Within r²SCAN+rVV10, 1T'''-MoS₂ (remark: without LO-TO splitting) is found to have a top optical phonon of 469 cm⁻¹. In the lab, MoS2 (P63/mmc) shows a highest zone-centre phonon of 470 cm⁻¹ (300 K, infrared reflectivity).
ZnICl in I212121 was studied in Boltzmann equation in r²SCAN, where its mean lattice thermal conductivity in r2SCAN at 300 K equals 0.48 W/(m K).
Within PBE, hexagonal BiTh₃N₃ in P6₃mc, no. 186 is found to have a density of 10.60 g/cm³, an energy above competing phases of 169 meV/atom, a cohesive energy of 6.66 eV/atom and a states at Fermi level of 0.16 per eV per atom.
B2 ZrOs was studied in PBEsol (remark: doubtful), where its mean Fermi velocity equals 9.351 10⁵ m/s.
orthorhombic TiTaO₄ in Cmmm, no. 65 (double counting: following, kelvin: 600) was studied in PBEsol+DMFT at 600 K, where its magnetic ions' share of the states at the poorer edge of the gap by DMFT, taken as 0 if there is no gap or a wide band sets it equals 0.0 %.
Within PET-OMAD-S (machine-learned potential), cubic Be₅Pd in F4̄3m, no. 216 is found to have a shear modulus (Hill average) of 120.3 GPa, a Young's modulus (Hill average) of 283.1 GPa, an elastic constant C11 of 311.8 GPa, an elastic constant C12 of 62.67 GPa, an elastic constant C44 of 117.6 GPa and a Poisson's ratio (Hill average) of 0.176.
antiperovskite Ca₃NBi was studied in PBEsol, where its density equals 4.998 g/cm³, its mean distance to the nearest neighbour equals 2.625 Å, its lattice constant a equals 4.849 Å and its mean distance from the Bi site to its 12 nearest neighbours equals 3.429 Å. In experiments on it, a = 4.888 Å (powder X-ray diffraction).
Within r²SCAN+D4, trigonal AgI in P3̄m1, no. 164 is found to have an energy of formation of -0.29 eV per atom. As measured, AgI (phase not stated) has a formation enthalpy of -61.84 kJ/mol, or -0.3205 eV/atom (298 K).
Within PET-OMAD-S (machine-learned potential), cubic MgLiBi in F4̄3m, no. 216 (remark: without LO-TO splitting) is found to have a top optical phonon of 365 cm⁻¹.
tetragonal Mo₂RhPt in P4mm, no. 99 was studied in PBEsol, where its lowest optical phonon at the zone centre (negative if imaginary) equals 79.81 cm⁻¹, its resistivity from phonons at 300 K (in the basal plane) equals 10.39 μΩ cm, its resistivity from phonons at 300 K (along c) equals 21.49 μΩ cm, its electron-phonon coupling constant λ equals 0.474 and its electrons' mean free path at 300 K equals 9.137 nm.
cubic CsKZrF₆ in F4̄3m, no. 216 was studied in r2SCAN, where its volume equals 22.0 Å³ per atom.
cubic Ba₂ScPaO₆ in Fm3̄m, no. 225 (spin polarisation off) was studied in r²SCAN+U, where its calculated least direct gap equals 3.84 eV.